Computed values

We ran DFT (PBEsol) on B2 AlNi (7.5 GPa) and found that its volume is 11.3 Å³ per atom. As measured, AlNi (Pm-3m) at ambient pressure has a volume of 11.96 Å³/atom (diffraction).
When AsCl<sub>3</sub>Zn<sub>3</sub> [P-3m1, No. 164] is calculated with r²SCAN+rVV10, the net moment is 0.00 μB per atom.
When TiCoH5 [Imm2] is calculated with DFT (r2SCAN), the volume is 7.1 Å³ per atom.
We ran DFT (r2SCAN) on GeLaPt [P-6m2, No. 187] and found that its density is 9.78 g/cm³, its energy above competing phases is 29 meV/atom, its cohesive energy is 5.67 eV/atom and its states at Fermi level is 0.74 per eV per atom.
When hexagonal Li<sub>3</sub>P [P6<sub>3</sub>/mmc, No. 194] (+1.5% isotropic strain within the (11-20) plane) is calculated with WC, the theoretical smallest direct gap is 2.041 eV.
When Be<sub>5</sub>Na<sub>2</sub>P<sub>4</sub> [P-4m2, No. 115] is calculated with DFT (r2SCAN), the volume is 14.5 Å³ per atom.
When LaZn [Pm-3m, No. 221] is calculated with WC, the theoretical band gap is 0.00 eV. Experiment gives it a band gap of 0 eV (B2, a metal, no gap).
When LiSi [I4<sub>1</sub>/a, No. 88] is calculated with DFT (PBEsol), the mean linear thermal expansion at 300 K in the full quasi-harmonic approximation by PBEsol is 17.0 10⁻⁶/K, the share of the other modes' expansion at 300 K that stiffening modes cancel, by PBEsol is 0.0 % and the product of the bulk modulus at 0 K and the squared mean linear expansion at 300 K by PBEsol is 13.5 J/(m³ K²).
We ran r²SCAN+rVV10 on AuCl<sub>4</sub>Ga [Cmcm, No. 63] and found that its theoretical band gap is 2.71 eV.
When CdHg<sub>3</sub>S<sub>3</sub>Se<sub>3</sub>Zn<sub>2</sub> [P31m, No. 157] is calculated with GLLB-SC, the hole mass (harmonic mean over directions) is 0.186 m_e.
We ran PET-MAD-S 1.6+D3(BJ) (machine-learned potential) on an isolated sheet of ordered Sb<sub>2</sub>S<sub>1.5</sub>Se<sub>1.5</sub> [P2/m, No. 10] (3L) and found that its cleavage energy is 0.33 J/m².
When Pb3SI3Br [P21/m] is calculated with the Wannier-Mott model (on r²SCAN's masses and permittivity), the radius of the exciton by the Wannier-Mott model is 11.4 Å and the binding energy of the exciton by the Wannier-Mott model is 0.091 eV.